Simulation summary

triclinic AgZn3InS5 (P1, No. 1), at 1 gigapascals; optB88-vdW; computed energy band gap: 1.25 eV
trigonal Ag2Ni (P-3m1, No. 164), using the Pt2Ni cell parameters; HSE06 hybrid DFT; computed energy band gap: 0.00 eV
orthorhombic Y3GaO6 (Cmc21, No. 36); HSE06 hybrid DFT; computed energy band gap: 5.48 eV; vs experiment: band gap = 5.49 eV (powder, UV-visible absorption)
monoclinic Tl2HoErSe4 (P2/m, No. 10); HSE06 hybrid DFT (remark: 4f levels left out); computed energy band gap: 1.64 eV
Y4GaN3 (P63/mmc); r2SCAN meta-GGA; computed energy band gap: 0.00 eV
orthorhombic CaGa2Se4 (Fddd, No. 70); HSE06 hybrid DFT; computed energy band gap: 3.04 eV
Ruddlesden–Popper Sr2LaMn2O7; HSE06 hybrid DFT; computed energy band gap: 0.00 eV
orthorhombic Hf2BN (Cmcm, No. 63); HSE06 hybrid DFT; computed energy band gap: 0.00 eV
monoclinic Ag3Zn (C2/m, No. 12); r2SCAN meta-GGA; computed energy band gap: 0.00 eV
orthorhombic HfIrSi (Pnma, No. 62); DFT-LDA; computed energy band gap: 0.00 eV; vs experiment: band gap = 0 eV (C37 (Co2Si type), a metal, no gap)
tetragonal Sr4Rh3O10 (I4/mmm, No. 139); HSE06 hybrid DFT; computed energy band gap: 0.00 eV
monoclinic FeInO3 (C2/m, No. 12); HSE06 hybrid DFT; computed energy band gap: 3.80 eV
triclinic C18H10Cl2O2S2 (P-1, No. 2), at 4 gigapascals; optB86b-vdW; computed energy band gap: 1.12 eV; vs experiment: C18H10Cl2O2S2 (P-1) at ambient pressure: optical gap = 2.08 eV (295 K, optical spectroscopy)
Cs2AgTlF6 (Fm-3m); r2SCANh; computed energy band gap: 2.22 eV
tetragonal MoIr5Ga4 (P4/mmm, No. 123); r2SCAN meta-GGA; computed energy band gap: 0.00 eV
monoclinic NbWO5 (C2/c, No. 15); HSE06 hybrid DFT; computed energy band gap: 1.05 eV